monoclinic sodium lanthanum indium telluride NaLa2InTe4 (space group P2/m) was studied in B3LYP, where its lowest Γ-point phonon frequency excluding acoustic modes (imaginary reported as negative) equals 40.49 1/cm.
Within DFT-PBEsol, trigonal Pd-Ag compound PdAg2 (space group P-3m1) (on the lattice of PdZn2) is found to have a lowest Γ-point phonon frequency excluding acoustic modes (imaginary reported as negative) of 119.7 1/cm.
tetragonal iron cobalt germanide Fe2CoGe (space group P4/mmm) was studied in PET-OMat-S (machine-learned potential), where its lowest Γ-point phonon frequency excluding acoustic modes (imaginary reported as negative) equals 150.7 1/cm.
Within r²SCAN+D4, hexagonal potassium indium oxide KInO2 (space group P63/mmc) (-1% biaxial strain in the (11-20) plane) is found to have a lowest Γ-point phonon frequency excluding acoustic modes (imaginary reported as negative) of 57.66 1/cm, an average high-frequency dielectric constant of 3.599 and a directionally averaged long-wavelength refractive index of 1.897.
kesterite Cu2ZnSnS4 was studied in DFT-r2SCAN, where its lowest Γ-point phonon frequency excluding acoustic modes (imaginary reported as negative) equals 77.14 1/cm, its mean phonon thermal conductivity κph at a temperature of 300 K equals 9.485 W m-1 K-1, its κph(300 K) perpendicular to the c axis equals 9.335 W m-1 K-1, its lattice contribution to the c-axis thermal conductivity at 300 K equals 9.785 W m-1 K-1 and its mean phonon thermal conductivity κph at 300 K, excluding phonon-isotope scattering equals 9.593 W m-1 K-1. When it is measured, the thermal conductivity is 5.1 W/(m K) (single crystal, 295 K, 3-omega method) and the thermal conductivity is 4.72 W/(m K) (300 K).
hexagonal Ti4AsInN2 (space group P-6m2) was studied in PET-OMat-S (machine-learned potential), where its lowest Γ-point phonon frequency excluding acoustic modes (imaginary reported as negative) equals 78.26 1/cm.
Within DFT-PBEsol, orthorhombic beryllium cadmium zinc selenide Be2CdZnSe4 (space group Amm2) is found to have a lowest Γ-point phonon frequency excluding acoustic modes (imaginary reported as negative) of 47.76 1/cm, an average high-frequency dielectric constant of 6.851 and a directionally averaged long-wavelength refractive index of 2.618.
Within DFT-HSE06, orthorhombic Li4AgNI2 (space group Immm) is found to have a lowest Γ-point phonon frequency excluding acoustic modes (imaginary reported as negative) of 53.94 1/cm.
Within BLYP, BaSrCa2Bi2O (space group I4mm) is found to have a lowest Γ-point phonon frequency excluding acoustic modes (imaginary reported as negative) of 48.84 1/cm.
hexagonal aluminum boride AlB2 (space group P6/mmm) was studied in PET-OMat-S (machine-learned potential), where its lowest Γ-point phonon frequency excluding acoustic modes (imaginary reported as negative) equals 292.6 1/cm.
Mg2PbGeAs4 (space group I-4) was studied in DFT-PBEsol, where its lowest Γ-point phonon frequency excluding acoustic modes (imaginary reported as negative) equals 49.99 1/cm.
hexagonal magnesium tin sulfide MgSnS2 (space group P63mc) was studied in DFT (LDA), where its lowest Γ-point phonon frequency excluding acoustic modes (imaginary reported as negative) equals 24.50 1/cm.
Within r²SCAN+D4, tetragonal strontium copper oxide SrCu2O2 (space group I41/amd) (+2% uniaxial strain along [001]) is found to have a lowest Γ-point phonon frequency excluding acoustic modes (imaginary reported as negative) of 56.00 1/cm, an average high-frequency dielectric constant of 5.572, a directionally averaged long-wavelength refractive index of 2.361 and an extraordinary minus ordinary refractive index of -0.094.
Within DFT-r2SCAN, monoclinic cesium vanadium chloride CsVCl6 (space group C2/m) is found to have a lowest Γ-point phonon frequency excluding acoustic modes (imaginary reported as negative) of 31.55 1/cm.
Within DFT-r2SCAN, Cs2MgPbTe4 (space group I-42m) is found to have a lowest Γ-point phonon frequency excluding acoustic modes (imaginary reported as negative) of 39.88 1/cm.
orthorhombic hafnium carbide Hf3C (space group Immm) (on the lattice of Ti3C) was studied in DFT-PBEsol, where its lowest Γ-point phonon frequency excluding acoustic modes (imaginary reported as negative) equals 115.2 1/cm.
Within rVV10, monoclinic ClF (space group P21/c) (at 6 GPa) is found to have a lowest Γ-point phonon frequency excluding acoustic modes (imaginary reported as negative) of 88.07 1/cm.
tetragonal rubidium potassium magnesium hydride RbKMgH4 (space group I4mm) (at 15 GPa) was studied in DFT-PBEsol, where its lowest Γ-point phonon frequency excluding acoustic modes (imaginary reported as negative) equals 117.6 1/cm, its average high-frequency dielectric constant equals 3.695, its directionally averaged long-wavelength refractive index equals 1.922 and its extraordinary minus ordinary refractive index equals -0.018.
trigonal CsGaPH (space group P3m1) was studied in r²SCAN+D4, where its lowest Γ-point phonon frequency excluding acoustic modes (imaginary reported as negative) equals 73.25 1/cm, its average high-frequency dielectric constant equals 6.259 and its directionally averaged long-wavelength refractive index equals 2.502.
Within vdW-DF3-opt1, TaTe4 (space group P4/mcc) (+1.6% uniaxial strain along [001]) is found to have a lowest Γ-point phonon frequency excluding acoustic modes (imaginary reported as negative) of 32.21 1/cm.
Within DFT-r2SCAN, tetragonal cadmium iridium germanide CdIr2Ge2 (space group I4/mmm) is found to have a lowest Γ-point phonon frequency excluding acoustic modes (imaginary reported as negative) of 46.26 1/cm.
Within DFT-PBEsol, monoclinic MgSnSiO5 (space group Cc) is found to have a lowest Γ-point phonon frequency excluding acoustic modes (imaginary reported as negative) of 92.29 1/cm, an average high-frequency dielectric constant of 3.322 and a directionally averaged long-wavelength refractive index of 1.823.
tetragonal titanium vanadium silicide TiVSi (space group P4/nmm) (-2% uniaxial strain along [100]) was studied in DFT-PBEsol, where its lowest Γ-point phonon frequency excluding acoustic modes (imaginary reported as negative) equals 162.0 1/cm.
monoclinic strontium selenide SrSe2 (space group C2/m) was studied in DFT-PBEsol, where its lowest Γ-point phonon frequency excluding acoustic modes (imaginary reported as negative) equals 52.06 1/cm.